According to DFT (r2SCAN), Ca6CuZn5 [Cmmm] has a worst-axis resistivity scaling figure of merit ρ0 × λ of 15.3 ×10⁻¹⁶ Ω m². According to r²SCAN with spin–orbit coupling, AsSSe [C2/m] (remark: The undoped crystal's own electrons and holes change the coefficient by 10 μV/K or more up to 10¹⁹ per cm³ at 600 K and up to 10²⁰ at 900 K, and the second set's often at heavier doping and lower temperature too. Those values, of which some even have their sign reversed, hang on the gap, and on giving electrons and holes the same relaxation time. r2SCAN usually makes a gap too narrow. HSE06 gives these bands a gap of 0.69 eV) has an undoped electrical conductivity over relaxation time at room temperature of 0.0050 ×10¹⁸ per Ω m s, an undoped electrical conductivity over relaxation time at 600 K of 0.41 ×10¹⁸ per Ω m s and an undoped electrical conductivity over relaxation time at 900 K of 2.2 ×10¹⁸ per Ω m s. According to DFT (r2SCAN), C6Cl4Sb2Ta3Ti6 [C2/m] has a volume of 14.8 Å³/atom. At the r²SCAN, with independent particles level, IrPtSb3 [R-3] shows an imaginary part of the film's refractive index at 193 nm of 2.03, a thin-film refractive index (n) at λ = 193 nm of 1.45 and a film thickness required to reach an optical density of 3 at 193 nm of 54 nm. According to DFT (PBEsol), AlGaMgO4 [R3m] has a theoretical density of 4.246 g cm⁻³, a ⟨dNN⟩ of 1.928 angstrom, a lattice parameter a of 3.146 angstrom, a unit-cell edge length c of 25.32 angstrom and a mean bond length between the Al site and its 6 nearest neighbours of 2.031 angstrom. At the DFT (r2SCAN) level, V(S)^{0} in SSbSc2 [Pnma] (S-rich) shows a formation energy before relaxation of 4.94 eV and a change in total magnetic moment of 0.0 μ_B. At the DFT (r2SCAN) level, Ni2P4U3 [C2/m] shows a volume magnetization μ0M of 0.47 T and an electron spin polarisation at εF of 50 %. At the DFT (r2SCAN) level, AlCu7 [P2/m] shows an electronic density of states near the Fermi level (within about 0.2 eV) of 0.275 states/eV per atom. At the DFT (r2SCAN) level, K4MgSn2Zn [C2/m] shows a volume of 37.0 Å³/atom. At the r²SCAN+rVV10 level, TlTmTe2 [R-3m] shows an average atomic basin volume of thallium from Bader analysis of 31.7 Å3, an average atomic basin volume of thulium from Bader analysis of 16.6 Å3 and an average atomic basin volume of tellurium from Bader analysis of 42.3 Å3. According to DFT (PBEsol), NbTaV [P3m1] (on the lattice of TiTaNb) has a phonon resistivity ρph perpendicular to c at room temperature of 44.44 micro-ohm cm, a c-axis ρe-ph at room temperature of 38.70 micro-ohm cm, an electron-phonon coupling strength λ of 1.312 and an electron mean free path (EMFP) at room temperature of 1.558 nm. At the DFT (r2SCAN) level, CeIrO6Ra2 [Fm-3m] shows a Ra-6d N(EF) per eV per Ra atom of 0.051, a Ce-5d N(EF) per eV per Ce atom of 0.051, a Ce-4f N(EF) per eV per Ce atom of 0.48, an Ir-5d N(EF) per eV per Ir atom of 2.15 and an O-2p N(EF) per eV per O atom of 0.20. At the r²SCAN+U level, CoHfLi4O6 [C2] shows a dNN(Co–O) of 1.90 angstrom, a dNN(Li–O) of 1.96 angstrom and a dNN(Hf–O) of 2.07 angstrom. According to the Bethe-Salpeter equation (on r²SCAN's bands), P2S6Zn2 [R-3] (gap: HSE06) has a lowest singlet exciton binding energy from the Bethe–Salpeter equation of 0.322 eV, an energy separation from S1 to the first bright excitonic state of 126 meV, an energy spacing from the lowest singlet exciton (S1) to the first nondark one of 126 meV, a total oscillator strength per unit volume of the lowest-energy bright exciton of 0.33 per nm³ and a lowest bright exciton oscillator strength for optimally polarised light of 0.5 per nm³. At the hybrid DFT (HSE06) level, V(O) in glassy Al18.18O63.64Zr18.18 (mean over sites) (remark: this method missed its lab check; a learned potential made the glass) shows a vertical level position in the gap measured from EV, charge change +1 to +2 of 2.46 eV, a vertical charge transition level below the CBM, charge +1 to +2 of 2.81 eV, a vertical level position in the gap measured from EV, charge change +1 to 0 of 5.06 eV, a vertical charge transition level below the CBM, charge +1 to 0 of 0.22 eV, a vertical level position in the gap measured from EV, charge change 0 to +1 of 2.78 eV and a vertical charge transition level below the CBM, charge 0 to +1 of 2.49 eV. According to hybrid DFT (HSE06), Ir5Si [Cmmm] (on the lattice of Co5Si) has an electronic density of states near the Fermi level (within about 0.2 eV) of 0.419 states/eV per atom. At the hybrid DFT (HSE06) level, BrNpO8P2 [P-1] shows a calculated Eg of 1.76 eV. According to a learned potential, harmonic, on a structure that the potential relaxed and DFT didn't, MnO4V [C2/m] has a wavenumber of the lowest-lying q = 0 optical phonon computed with an ML potential (negative for an unstable mode) of 110 cm⁻¹, a maximum phonon frequency at Γ from a machine-learned interatomic potential (no NAC) of 972 cm⁻¹, a lowest cell-doubling zone-boundary phonon frequency (MLIP, imaginary modes shown as negative) of 53 cm⁻¹, a frequency of the most unstable phonon mode with a machine-learned interatomic potential (negative, or 0 if all modes are stable) of 0 cm⁻¹, a phonon ω_max (MLIP) of 1017 cm⁻¹ and an average vibrational frequency calculated with a machine-learned force field of 407 cm⁻¹. At the r²SCAN with HSE06 band edges level, Dy(Ba) in rhombohedral BaO3Ti (remark: further charges may be stable) shows a non-4f unpaired-electron count for net charge +1 of 0.00 and a non-4f unpaired-electron count for net charge 0 of 1. At the r²SCAN+rVV10 level, Ba2AgUS5 [Cmc21] shows a volume of 26.2 Å³/atom. At the DFT (PBEsol) level, InP [P63/mmc] shows a volume of 20.7 Å³/atom. When InP (F-43m) is measured, the volume is 25.03 Å³/atom (diffraction). At the r²SCAN with spin–orbit coupling level, electrons in La2O2(CN2) [P-3m1] shows a maximum power factor divided by relaxation time at room temperature of 12 ×10¹⁰ W/(m K² s), a maximum power factor divided by relaxation time at 600 K of 21 ×10¹⁰ W/(m K² s) and a maximum power factor divided by relaxation time at 900 K of 25 ×10¹⁰ W/(m K² s). According to r²SCAN shifted to the HSE06 gap, Li2MnSnS4 [Pc] has an energy at which direct absorption first reaches 1 per micrometre of 3.22 eV, a calculated optical absorption onset relative to Eg of 0.04 eV, an energy at which direct absorption first reaches 10 per micrometre of 3.55 eV, an α_direct at λ = 589 nm of 0.00 per μm and an ideal solar cell efficiency for a 0.5 μm thick absorber with direct absorption only of 2.7 %. According to DFT (r2SCAN), a (102) slab of chalcopyrite BeGeP2 has an E_surf of 1.18 J/m². At the DFT (r2SCAN) level, BaAuSF [Cmme] shows a Vzz at the Ba nucleus of -4.15 ×10²¹ V/m², an EFG asymmetry parameter η at the Ba site of 0.24, a magnitude of the Ba quadrupole coupling constant of 23.7 MHz, a highest-frequency Ba NQR line of 12.0 MHz, a Vzz at the S nucleus of -12.0 ×10²¹ V/m² and an EFG asymmetry parameter η at the S site of 0.05. According to r²SCAN+U, Cr2NO5Sr2 [P4/mmm] has a magnetic moment per atom of 0.00 μB/atom. At the DFT (r2SCAN) level, Al4PdSi3Sr2 [P-4m2] shows a mean imaginary part of the interband dielectric function from 800 to 2500 nm of 33. At the DFT (r2SCAN) level, In2O7Ti2 [C2/m] shows an energy above the convex hull of 33 meV per atom, a crystal binding energy relative to isolated atoms of 5.72 eV/atom and a theoretical density of 4.82 g cm⁻³. According to r²SCAN+rVV10, CaSn2Bi [P4/mmm] has a Drude plasma frequency of 7.29 eV, an RMS Fermi velocity of 10.3 ×10⁵ m/s, a product of resistivity and mean free path of 10.3 ×10⁻¹⁶ Ω m², a lowest free-carrier plasma energy of 6.70 eV, a ħω_p (max) of 8.35 eV and a resistivity scaling figure of merit ρλ for the best axis of 8.29 ×10⁻¹⁶ Ω m². According to HSE06 with spin–orbit coupling, Al0.1875Ga0.8125N/In0.125Al0.4375Ga0.4375N on GaN(0001) has a conduction band offset (In0.125Al0.4375Ga0.4375N relative to Al0.1875Ga0.8125N) of -0.082 eV, a calculated energy gap of Al0.1875Ga0.8125N of 3.572 eV and a calculated energy gap of In0.125Al0.4375Ga0.4375N of 3.548 eV. According to r²SCAN+rVV10, C20H17NO8S2 [P1] has a volume of 10.3 Å³/atom. As measured, it has a volume of 11.26 Å³/atom (294 K, diffraction). According to DFT (r2SCAN), a (21-31) slab of Ca6F42SnTe7 [R3] has an E_surf of 0.14 J/m².